Calculated properties

Y2PtS (Cmcm) / r2SCAN / volume: 22.0 Å³/atom
trigonal Al3 Ga5 Se5 Te3 (P3m1), at p = 1 GPa / SevenNet-l3i5+D3(BJ) (machine-learned potential) / volume: 26.3 Å³/atom
In2O3 (C2/m), -3% biaxial strain in the (001) plane / PBEsol / volume: 11.9 Å³/atom; vs experimental value: unstrained In2O3 (R-3c): volume 12.61 Å³/atom (diffraction)
AlSiCN (P3m1), -1.2% biaxial strain in the (0001) plane / r2SCAN / volume: 10.2 Å³/atom
orthorhombic B6 Nb2 Ti2 V1 (Cmmm) / r2SCAN / volume: 10.1 Å³/atom
tetragonal Hf1 P2 Sc2 (P4/mbm) / r2SCAN / volume: 17.9 Å³/atom
tetragonal B1 In2 Pt2 Rh4 (I4/mmm) / r2SCAN / volume: 14.6 Å³/atom
tetragonal Ag2 Br1 I1 (I-42d) / r²SCAN+rVV10 / volume: 32.0 Å³/atom
LaAgZnGa2 (I-4m2) / r2SCAN / volume: 20.3 Å³/atom
Hf5Mo (Cmmm) / BEEF-vdW / volume: 21.2 Å³/atom
orthorhombic Cu1 Li1 Np1 O4 (Imma) / r²SCAN+U / volume: 12.8 Å³/atom
hexagonal Al1 Hf1 Pd2 (P63/mmc) / PET-OMAD-S (machine-learned potential) / volume: 16.5 Å³/atom
orthorhombic Cu1 La1 O3 (Ibca) / r²SCAN+U / volume: 14.1 Å³/atom; vs experimental value: Cu1 La1 O3 (P4/mmm): volume 11.59 Å³/atom (diffraction)
orthorhombic Cd1 Pb2 S3 (Immm) / CAM-B3LYP / volume: 25.1 Å³/atom
trigonal Cd1 Cu3 S6 Zn2 (P3m1) / MACE-MPA-0 (machine-learned potential) / volume: 20.1 Å³/atom
NiGe4 (P3121), -1% biaxial strain in the (0001) plane / r2SCAN / volume: 16.5 Å³/atom
K2MnP4O12 (Cc) / r²SCAN+U / volume: 14.1 Å³/atom
tetragonal Be1 Cu2 Sn1 Te4 (I-4) / r2SCAN / volume: 27.2 Å³/atom
tetragonal Si2 V1 Zr2 (P4/mbm) / MS-PBEl / volume: 17.0 Å³/atom
tetragonal O4 P1 Yb1 (I41/amd) / PBE0 / volume: 11.7 Å³/atom; vs experimental value: volume 11.52 Å³/atom (diffraction)
monoclinic Ba2 O8 Ru3 (C2/m) / r2SCAN / volume: 15.0 Å³/atom
tetragonal Al1 B2 Co5 Ta2 (P4/mbm) / r2SCAN / volume: 10.9 Å³/atom
orthorhombic Al2 Ga2 P1 Sb3 (Amm2) / PBEsol / volume: 26.6 Å³/atom
rhombohedral Al2 In5 P7 (R3m) / PBEsol / volume: 23.9 Å³/atom